Simulation summary

Q: What does r²SCAN+rVV10 give for Ag2Rb2Te4Th [C2/m]?
A: The calculated band-gap energy is 0.93 eV.

Task: estimate the r²SCAN+rVV10 result for C20H18N2O8 [P-1].
Answer: electron effective mass at 6° from the b axis 1.4 m_e, effective mass of electrons at an angle of 27° to the normal of the (100) plane 6.0 m_e and electron effective mass me* at 16° to [10−1] 8.2 m_e

Q: What does PET-OMat-S (machine-learned potential) give for CaGeIr2Si [I4mm]?
A: The bulk modulus B0 is 126 GPa.

Q: What does DFT (r2SCAN) give for AlGeSc [Cmcm]?
A: The small-sphere absorption in water over the 400–700 nm range is 12 μm²/μm³ and the small-sphere absorption in water over the 700–1350 nm range is 4.2 μm²/μm³.

Task: estimate the r²SCAN shifted to the HSE06 gap result for AcGeO5Sc [C2/c].
Answer: direct absorption onset at α = 1 μm⁻¹ 5.51 eV, calculated absorption onset relative to the band gap 0.17 eV, direct absorption onset at α = 10 μm⁻¹ 6.55 eV, optical absorption coefficient for vertical transitions at a wavelength of 589 nm 0.00 per μm and theoretical maximum power conversion efficiency of a 0.5 μm thick solar cell from direct absorption 0.0 %

Task: estimate the DFT (r2SCAN) result for FeSc3Zn2 [P4/mmm].
Answer: unscreened Drude ħω_p 4.43 eV, lowest principal unscreened plasma frequency 3.51 eV, lowest-energy plasmon 13.55 eV, solar absorptance of an opaque sample 46 %, T_vis of a 10 nm film 35 % and width of the hyperbolic frequency range 0.00 eV

Q: What does DFT (r2SCAN) give for CoCuNi [P4/nmm]?
A: The number of 3d electrons per cobalt atom in filled states is 7.7, the Co 3d-band center vs. EF (occupied states) is -2.96 eV, the number of 3d electrons per nickel atom in filled states is 8.9, the Ni 3d-band center vs. EF (occupied states) is -2.03 eV, the number of 3d electrons per copper atom in filled states is 9.8 and the Cu 3d-band center vs. EF (occupied states) is -2.97 eV.

Task: estimate the r²SCAN+U result for Br8CeKPb2 [P2/m].
Answer: net spin moment 0.08 μB per atom

Q: What does DFT (r2SCAN) give for AuHfNSc2 [P4/mmm]?
A: The principal EFG component Vzz at the Sc site is -6.24 ×10²¹ V/m², the ηQ(Sc) is 0.34, the magnitude of the Sc quadrupole coupling constant is 33.2 MHz, the highest NQR transition frequency for Sc is 7.04 MHz and the ηQ(Hf) is 0.00.

Task: estimate the DFT (r2SCAN) result for a (0 1 0) slab of AuF4Pd [C2/c] (terminated by half a plane of Au over 2 F).
Answer: WF 7.43 eV

Q: What does HSE06+D3(BJ) give for C2H9N5S7 [P-1]?
A: The calculated direct band gap is 1.641 eV.

Q: What does HSEsol give for zinc-blende aluminum arsenide?
A: The volume per atom is 22.6 Å³ per atom.
When AlAs (F-43m) is measured, the volume is 22.67 Å³/atom (diffraction).

Task: estimate the DFT (r2SCAN) result for CrMoPtRu [Pmmm].
Answer: ε1 at 633 nm -0.27 and imaginary part of the dielectric function at 633 nm 45

Task: estimate the r²SCAN shifted to the HSE06 gap result for Rb2Os3TaO12 [R-3m].
Answer: ordinary index no at 589 nm (E ⊥ c) 2.71 and refractive index along the c axis at 589 nm 2.30

Task: estimate the hybrid DFT (HSE06) result for Cl8KLiTl2 [I-4].
Answer: calculated Eg (direct) 3.34 eV, calculated electronic band gap Eg with SOC included 3.33 eV and calculated direct band gap with SOC 3.33 eV

Task: estimate the DFT (r2SCAN) result for CaIr5Zr4 [P4/mmm].
Answer: ħω_p 4.64 eV, RMS Fermi velocity 4.98 ×10⁵ m/s, interconnect figure of merit ρλ 11.9 ×10⁻¹⁶ Ω m², minimum plasma energy ħω_p 4.18 eV, maximum plasma energy ħω_p 4.86 eV and product of bulk resistivity and mean free path (ρ0λ) along the optimal axis 10.5 ×10⁻¹⁶ Ω m²